First-principles data

Formula; Space group; expt.; Theory; Bulk modulus [GPa]
allabogdanite (Fe₂P); Pnma; Fe2P (P-62m): bulk modulus 165 GPa (powder); r2SCAN; 212
Br1 Cl2 K1; R3̄m; -; PBEsol; 13
C₄H₅BrIN₃; P1̄; -; PET-MAD-S 1.6+D3(BJ) (machine-learned potential); 14
Hf1 Mg1 N4 Nb2; P2/m; -; r2SCAN; 270
Sc2NiAuC; P4/mmm; -; r2SCAN; 140
Pd5 Ru1 Sc6; Cmmm; -; r2SCAN; 127
Br6 Cu1 Tl3; P2₁/c; -; r2SCAN+U+rVV10; 29
Zr2AuN; Cmcm; -; r2SCAN; 180
C2 Ti1 W1; P4/mmm; -; r2SCAN; 333
C₆H₄HgN₄S₂; C2/c; -; r2SCAN+rVV10; 15
Au1 Ba2 Cu1 P2; P6̄m2; -; r2SCAN+rVV10; 67
Ba1 Ge1 Pd1; P2₁3; -; r2SCAN; 62
MgCoAlGeO6; R-3; -; r2SCAN; 236
C₂₀H₂₀CoN₂O₈; P1̄; -; r2SCAN+rVV10; 24
Ce4 N4 Pd1 Pt1; Cmmm; -; PET-OMat-S (machine-learned potential); 134
FeSi-type PdGa; -; -; r2SCAN; 148
Ba1 Ca8; I4/mmm; -; r2SCAN; 16
C4 Ta1 Zr3; Cmmm; -; r2SCAN; 257
Ac1 N1; P6₃mc; -; r2SCAN+rVV10; 81
H1 I3 O8; P2₁/c; -; r2SCAN+rVV10; 33
NbWSe4; P2/m; -; r2SCAN+rVV10; 44
Al1 F6 In1 Sn1; Cm; -; r2SCAN+rVV10; 27
Al1 Hf1 Mo1 Nb1; F4̄3m; -; r2SCAN; 168
Ga1 Ru1 V2; Immm; -; r2SCAN; 173